DFT results

According to r2SCAN, Mn7Fe5Ge6 (No. 38) has a largest local moment of 3.38 Bohr magnetons, a μ_0M_s of 1.58 T, a magnitude of the spin polarisation of the Fermi-level density of states of 64 % and an E(lowest non-FM order) − E(FM) of 33 meV per magnetic atom.
At the r2SCAN level, LaCrB4 (No. 55) shows a largest local moment of 1.89 Bohr magnetons, a μ_0M_s of 0.00 T, a magnitude of the spin polarisation of the Fermi-level density of states of 0.00 % and an E(lowest non-FM order) − E(FM) of -270 meV per magnetic atom.
At the HSE06 level, FeO (No. 15) shows a largest local moment of 3.39 Bohr magnetons, a μ_0M_s of 0.00 T and an E(lowest non-FM order) − E(FM) of -54 meV per magnetic atom. In the lab, FeO (Fm-3m) shows an ordered moment of 4.03 μB (for Fe, for the composition Fe₀.₉₉O, at 8 K, by neutron diffraction, on a powder).
At the r2SCANh level, Ni4TiGeO8 (No. 216) shows a largest local moment of 1.69 Bohr magnetons, a μ_0M_s of 0.00 T and an E(lowest non-FM order) − E(FM) of -1 meV per magnetic atom.
At the r2SCAN+rVV10 level, Ba4MnRh4Cu (No. 10) shows a largest local moment of 3.80 Bohr magnetons, a μ_0M_s of 0.02 T, a magnitude of the spin polarisation of the Fermi-level density of states of 9 % and an E(lowest non-FM order) − E(FM) of -85 meV per magnetic atom.
At the r2SCAN level, HgCrTeO6 (No. 15) shows a largest local moment of 1.65 Bohr magnetons, a μ_0M_s of 0.00 T and an E(lowest non-FM order) − E(FM) of -5 meV per magnetic atom.
At the r2SCAN+U level, FeSbO4 (No. 30) shows a largest local moment of 3.98 Bohr magnetons, a μ_0M_s of 0.00 T and an E(lowest non-FM order) − E(FM) of -82 meV per magnetic atom.
At the r2SCAN level, FeGe2 (P4/mmm) shows a largest local moment of 2.00 Bohr magnetons, a μ_0M_s of 0.47 T, a magnitude of the spin polarisation of the Fermi-level density of states of 7 % and an E(lowest non-FM order) − E(FM) of 9 meV per magnetic atom. In the lab, FeGe2 (I4/mcm) shows an ordered moment of 1.2 μB (for Fe).
At the r2SCAN level, Sc2FeCo5Si2 (P4/mbm) shows a largest local moment of 3.10 Bohr magnetons, a μ_0M_s of 0.63 T, a magnitude of the spin polarisation of the Fermi-level density of states of 100 % and an E(lowest non-FM order) − E(FM) of 59 meV per magnetic atom.
According to r2SCAN+U, Mn4Al3As3TeSe3 (No. 31) has a largest local moment of 4.38 Bohr magnetons, a μ_0M_s of 0.00 T and an E(lowest non-FM order) − E(FM) of -67 meV per magnetic atom.
According to r2SCAN, Cu2RuO4 (No. 164) has a largest local moment of 0.61 Bohr magnetons, a μ_0M_s of 0.17 T, a magnitude of the spin polarisation of the Fermi-level density of states of 55 % and an E(lowest non-FM order) − E(FM) of -50 meV per magnetic atom.
At the r2SCAN level, Ni2WAl (P-1) (remark: the magnetic order is undecided) shows a largest local moment of 0.30 Bohr magnetons, a μ_0M_s of 0.02 T, a magnitude of the spin polarisation of the Fermi-level density of states of 17 % and an E(lowest non-FM order) − E(FM) of 0.0 meV per magnetic atom.
At the r2SCAN level, YCo3Al2 (No. 180) shows a largest local moment of 1.84 Bohr magnetons, a μ_0M_s of 0.59 T and a magnitude of the spin polarisation of the Fermi-level density of states of 44 %.
According to r2SCAN, TiV2 (No. 139) has a largest local moment of 1.78 Bohr magnetons, a μ_0M_s of 0.00 T, a magnitude of the spin polarisation of the Fermi-level density of states of 0.00 % and an E(lowest non-FM order) − E(FM) of -99 meV per magnetic atom.
According to r2SCAN, PtVO4 (No. 109) has a largest local moment of 0.84 Bohr magnetons, a μ_0M_s of 0.00 T and an E(lowest non-FM order) − E(FM) of -6 meV per magnetic atom.
At the r2SCAN level, Fe5Co6Al (No. 71) shows a largest local moment of 3.10 Bohr magnetons, a μ_0M_s of 2.10 T, a magnitude of the spin polarisation of the Fermi-level density of states of 47 % and an E(lowest non-FM order) − E(FM) of 194 meV per magnetic atom.
At the r2SCAN level, PrZn8Ti7F48 (No. 148) (remark: 4f moments left out; the magnetic order is undecided) shows a largest local moment of 0.06 Bohr magnetons, a μ_0M_s of 0.01 T and a magnitude of the spin polarisation of the Fermi-level density of states of 99 %.
According to r2SCAN+U, Cs6MnFeO6 (P21) (remark: the magnetic order is undecided) has a largest local moment of 3.68 Bohr magnetons, a μ_0M_s of 0.04 T and an E(lowest non-FM order) − E(FM) of -50.4 meV per magnetic atom.
According to r2SCAN, MnFe3In2 (No. 65) has a largest local moment of 3.50 Bohr magnetons, a μ_0M_s of 1.45 T, a magnitude of the spin polarisation of the Fermi-level density of states of 36 % and an E(lowest non-FM order) − E(FM) of 26 meV per magnetic atom.
At the r2SCAN level, Bi8IrO15 (No. 8) shows a largest local moment of 0.78 Bohr magnetons, a μ_0M_s of 0.00 T, a magnitude of the spin polarisation of the Fermi-level density of states of 0.00 % and an E(lowest non-FM order) − E(FM) of -13.5 meV per magnetic atom.
At the r2SCAN+rVV10 level, Cs7KTl4Mn4Br12Cl12 (Cm) shows a largest local moment of 4.25 Bohr magnetons, a μ_0M_s of 0.00 T and an E(lowest non-FM order) − E(FM) of -40 meV per magnetic atom.
At the r2SCAN+U level, NiAs2O6 (No. 162) shows a largest local moment of 1.75 Bohr magnetons, a μ_0M_s of 0.00 T and an E(lowest non-FM order) − E(FM) of -6.5 meV per magnetic atom. Measurements on NiAs2O6 (P-31m) find an ordered moment of 2.11 μB (for Ni, neutron powder diffraction).
According to r2SCAN, Sc5MgIn2 (No. 123) has a largest local moment of 0.73 Bohr magnetons, a μ_0M_s of 0.00 T, a magnitude of the spin polarisation of the Fermi-level density of states of 0.00 % and an E(lowest non-FM order) − E(FM) of -14 meV per magnetic atom.
At the r2SCAN level, CaNi8F24 (R32) shows a largest local moment of 1.19 Bohr magnetons, a μ_0M_s of 0.30 T, a magnitude of the spin polarisation of the Fermi-level density of states of 100 % and an E(lowest non-FM order) − E(FM) of 47 meV per magnetic atom.
According to r2SCAN, Ni2Rh3Pt3 (Im-3m) has a largest local moment of 1.01 Bohr magnetons, a μ_0M_s of 0.42 T, a magnitude of the spin polarisation of the Fermi-level density of states of 37 % and an E(lowest non-FM order) − E(FM) of 28 meV per magnetic atom.
At the r2SCAN level, Cr2Ru (No. 139) shows a largest local moment of 2.23 Bohr magnetons, a μ_0M_s of 0.00 T, a magnitude of the spin polarisation of the Fermi-level density of states of 0.00 % and an E(lowest non-FM order) − E(FM) of -171 meV per magnetic atom.
At the r2SCAN level, PdRu2O4 (P2/m) shows a largest local moment of 0.38 Bohr magnetons, a μ_0M_s of 0.02 T and a magnitude of the spin polarisation of the Fermi-level density of states of 8 %.
At the r2SCAN level, Co2TiSi (No. 62) (remark: the magnetic order is undecided) shows a largest local moment of 0.76 Bohr magnetons, a μ_0M_s of 0.00 T, a magnitude of the spin polarisation of the Fermi-level density of states of 0.00 % and an E(lowest non-FM order) − E(FM) of -3 meV per magnetic atom. As measured, Co2TiSi (phase not stated) has a saturation moment per atom of 0.49 μB (low temperature compared to Tc, SQUID magnetometry).
At the r2SCAN+rVV10 level, BiFeO3 (No. 9) shows a largest local moment of 3.71 Bohr magnetons, a μ_0M_s of 0.00 T and an E(lowest non-FM order) − E(FM) of -175.7 meV per magnetic atom. When BiFeO3 (perovskite, R3c) is measured, the ordered moment is 3.7 μB (for Fe, neutron diffraction). When BiFeO3 (rhombohedral perovskite) is measured, the saturation magnetisation is 0.00616 T (weak ferromagnetism of antiferromagnet, polycrystalline film on glass).
According to r2SCANh, Ni2Mn3O8 (No. 12) has a largest local moment of 2.53 Bohr magnetons, a μ_0M_s of 0.46 T and an E(lowest non-FM order) − E(FM) of -65 meV per magnetic atom.
At the r2SCAN+U level, double perovskite Ca2CoWO6 shows a largest local moment of 2.62 Bohr magnetons, a μ_0M_s of 0.00 T and an E(lowest non-FM order) − E(FM) of -7 meV per magnetic atom.
According to r2SCAN, BaLaO2 (No. 12) has a largest local moment of 0.03 Bohr magnetons, a μ_0M_s of 0.02 T and a magnitude of the spin polarisation of the Fermi-level density of states of 16 %.